DFT results

- hexagonal Mn3Sn (P6_3/mmc, no. 194): DFT (PBEsol) bulk elastic modulus 172 GPa [experiment: bulk modulus 64.5 GPa (hexagonal kagome, antiferromagnetic, single crystal, 300 K, resonant ultrasound spectroscopy)]